## cubic HfC(100) deposited on tetragonal TaP(001), coincidence cell 2
r²SCAN+rVV10 results
shortest distance across: 2.26 Å
contact potential: -0.384 eV

## scheelite-type calcium molybdenum oxide
r2SCAN meta-GGA results
elastic constant (C11): 152 GPa
elastic constant (C12): 65.2 GPa
elastic constant (C13): 50.1 GPa
elastic constant (C33): 132 GPa
elastic constant (C44): 36.9 GPa
elastic constant (C66): 46.1 GPa
observed: C11 = 144.7 GPa (tetragonal, single crystal, 298 K), C12 = 66 GPa (tetragonal 4/m, single crystal), C13 = 44.8 GPa (single crystal, 293 K), C33 = 126.5 GPa (single crystal), C44 = 36.9 GPa (single crystal, 293 K), C66 = 46.1 GPa (single crystal, 293 K)

## zincblende GeSi, gadolinium at the silicon position
r²SCAN with HSE06 band edges results
remark: 4f levels left out
transition level above valence band (0/-1): 0.58 eV
transition level below conduction band (0/-1): 0.52 eV

## cerium hafnium nitride CeHf₂N₄ (Pnma)
r²SCAN+rVV10 results
shear modulus: 111 GPa
Young's modulus: 281 GPa

## magnesium tin selenide Mg₄SnSe₆ (Cc), tin-site vacancy, in the growth that favours it most
r²SCAN+rVV10 with HSE06 band edges results
remark: further charges may be stable
formation energy with Fermi level in mid gap: 0.61 eV

## tin(II) oxide (SnO) (Pbca)
r²SCAN+rVV10 results
volume: 19.0 Å³ per atom
observed: SnO (P4/nmm): volume = 17.46 Å³/atom (diffraction)

## thorium nitride bromide (ThNBr) (P4/nmm), thorium interstitial
HSE06 hybrid DFT results
transition level above valence band (+4/+3): 1.22 eV
transition level below conduction band (+4/+3): 2.41 eV
transition level above valence band (+3/+1): 2.20 eV
transition level below conduction band (+3/+1): 1.43 eV
transition level above valence band (+1/0): 2.58 eV
transition level below conduction band (+1/0): 1.04 eV

## InGe (P4/mmm)
HSE06 hybrid DFT results
density of states within about 0.2 eV of the Fermi level: 0.424 states/eV per atom
mean Fermi velocity: 13.38 10⁵ m/s

## Na2PbUF8 (Pmmm)
HSE06 hybrid DFT results
theoretical least direct gap: 3.60 eV

## La₃Co₃Al intermetallic (Cmcm)
r2SCAN meta-GGA results
net moment: 0.00 μB per atom

## Ta₂CuPdAl₂ intermetallic (C2/m)
r2SCAN meta-GGA results
mean distance from the Ta site to its 16 nearest neighbours: 2.976 Å

## Zn3BeSe4 (P-43m)
r2SCAN meta-GGA results
energy above hull: 17 meV/atom
cohesive energy: 3.15 eV/atom
density: 5.09 g/cm³

## silver zinc fluoride Ag₂ZnF₅ (Cmcm)
r2SCAN meta-GGA results
mean spins with what they induce (Ag): 0.47 μB

## beryllium zinc tin arsenide BeZnSn₂As₄ (I-4), (100) surface, 5.7 Å film
DFT (PBEsol) results
surface ionization energy: 4.60 eV

## P63/mmc WS2(0001) on R-3m Ba2PCl(0001)
r²SCAN+rVV10 results
work of separation: 0.18 J/m²
shortest distance across: 3.09 Å
interface dipole: 0.31 eV

## Mg3Hf2ZrN6 (C2/m), (10-1) surface, ending in Mg3Hf2ZrN6 over Mg3Hf2ZrN6
r2SCAN meta-GGA results
filled surface states above valence top: 0.12 eV
tensile surface stress averaged over directions: 3.2 N/m

## CoAgSn₂ intermetallic (P-3m1)
PET-OMat-S (machine-learned potential) results
lowest optical phonon at the zone centre (negative if imaginary): 95.23 cm⁻¹

## tricalcium tellurate (Ca₃TeO₆) (R-3)
Boltzmann equation in r²SCAN results
share of the lattice thermal conductivity that is tunnelling between modes at 300 K by the Boltzmann equation in r2SCAN: 4.16 %
ratio of the best direction's lattice thermal conductivity to the worst's at 300 K by the Boltzmann equation in r2SCAN: 1.08
lattice thermal conductivity in its worst direction at 300 K by the Boltzmann equation in r2SCAN: 8.47 W/(m K)
mean width of the phonons, as a share of their frequency, in r2SCAN at 300 K: 1.4 %
mean lattice thermal conductivity in r2SCAN at 300 K: 8.93 W/(m K)

## Pd₄Ag₃Sn intermetallic (I4/mmm)
r2SCAN meta-GGA results
plasma frequency: 5.93 eV
rms Fermi velocity: 8.92 ×10⁵ m/s
resistivity times mean free path: 12.9 ×10⁻¹⁶ Ω m²
lowest plasma frequency: 5.32 eV
highest plasma frequency: 6.21 eV
resistivity times mean free path along best axis: 11.4 ×10⁻¹⁶ Ω m²

## W₃Al intermetallic (Cmmm)
r2SCAN meta-GGA results
unscreened plasma energy of free electrons: 5.41 eV
least unscreened plasma energy over polarisations: 4.55 eV
lowest plasmon: 23.98 eV
sunlight absorbed by an opaque piece: 42 %
daylight through a 10 nm film: 14 %
width of hyperbolic range: 0.00 eV

## ZrSe5 (Cmcm), electrons
HSE06 + spin-orbit coupling results
highest power factor over relaxation time (300 K): 15 ×10¹⁰ W/(m K² s)
highest power factor over relaxation time (600 K): 43 ×10¹⁰ W/(m K² s)
highest power factor over relaxation time (900 K): 71 ×10¹⁰ W/(m K² s)

## barium samarium bismuth oxide Ba₂SmBiO₆ (R-3)
r²SCAN shifted to the HSE06 gap results
refractive index at 589 nm (across c): 2.10
refractive index at 589 nm (along c): 2.07

## CaAg4 (I4/m), (101) surface, ending in Ca over Ag
r2SCAN meta-GGA results
work function: 2.46 eV

## Ti₆ZnAl₅ intermetallic (Cmmm)
r2SCAN meta-GGA results
shear modulus: 72.7 GPa
Young's modulus: 180 GPa
Poisson ratio: 0.24
density: 4.21 g/cm³
hydrostatic bulk modulus: 114 GPa
universal anisotropy index: 1.3

## Rb2TaSbO6 (Fm-3m)
DD-RSH-CAM with spin-orbit coupling results
theoretical excess of the least direct gap over the band gap by DD-RSH-CAM: 0.04 eV

## Sr2Zn4GaSn3 (P-4m2)
r2SCAN meta-GGA results
density: 6.18 g/cm³

## Sc₂BAlN₄ (P3m1)
HSE06 hybrid DFT results
theoretical band gap: 3.76 eV

## CsFeF4 (Pbcm), Co substituting for Fe, 25% Co
PBEsol+DMFT results
remark: not the ground state
largest lasting moment of a d shell in the paramagnet: 4.797 μB
largest instantaneous moment of a d shell: 4.815 μB

## fcc Co(110) deposited on α-Ti₂Se(100)
r²SCAN+rVV10 results
work of separation: 3.82 J/m²
shortest distance across: 2.43 Å
contact potential: 0.85 eV

## strontium zirconium oxide Sr₂Zr₇O₁₆ (R-3), zirconium interstitial, in the growth that favours it most
r²SCAN with HSE06 band edges results
remark: further charges may be stable
formation energy with Fermi level at valence band top (charge +4): -11.25 eV
formation energy with Fermi level at valence band top (charge +3): -7.67 eV
formation energy with Fermi level at valence band top (charge +2): -4.02 eV
formation energy with Fermi level at valence band top (charge +1): 0.14 eV

## Ba2MgTeO6 (Fm-3m), holes
HSE06 + spin-orbit coupling results
Seebeck coefficient at 600 K (doping 1e+18 per cm³): 809 μV/K
Seebeck coefficient at 600 K (doping 1e+19 per cm³): 611 μV/K
Seebeck coefficient at 600 K (doping 1e+20 per cm³): 413 μV/K
Seebeck coefficient at 600 K (doping 1e+21 per cm³): 217 μV/K

## aluminum iridium tantalum oxide AlIrTa₂O₈ (Cmm2)
PBE0 results
energy of formation: -2.52 eV per atom